Simulation summary

compound, space group, case, experimental value, theory, result
NaPt3O4, Pm-3n, (211) surface, -, r²SCAN+rVV10, WF 5.14 eV
Sr2MgH6, -, "(10-10)-oriented slab, thickness ≈ 9 Å, indices referred to the ordered cell, I substituted for the outermost H", -, DFT (PBEsol), calculated band gap 1.82 eV
rock-salt SrSe, Fm-3m, -, -, DFT (PBE), G_VRH 27.20 GPa; Young's modulus (Voigt–Reuss–Hill average) 66.93 GPa; elastic stiffness coefficient c11 93.72 GPa; elastic stiffness coefficient c12 15.20 GPa; elastic stiffness coefficient c44 21.19 GPa; Poisson's ratio (Voigt–Reuss–Hill average) 0.230
TaO2I, Cmcm, -, -, rev-vdW-DF2, crystal density 7.33 g cm⁻³; E_hull (compound itself excluded from the hull) -21 meV atom⁻¹
"SnS with 50% SnSe, doped with 10^18.9 cm⁻³ Na, grown at 450 °C with anion share 1", -, -, -, HSE (33% exact exchange) defect energies in mass action, log10 of the hole concentration in cm⁻³ 19.05; common logarithm of the compensating charge per cubic centimetre 13.84; log10 of the solubility limit in cm⁻³ 19.53; thermodynamic supersaturation -0.162 eV
V3Fe5H, P4/mmm, -, -, "r²SCAN, from the Fermi surface", average Drude plasma frequency 3.60 eV
CsCl-type VFe, -, -, volume = 12.32 Å³/atom (diffraction), DFT (r2SCAN), cell volume per atom 12.7 Å^3/atom
Sc3MnSi6, Cmcm, -, -, DFT (PBE), cell volume per atom 16.2 Å^3/atom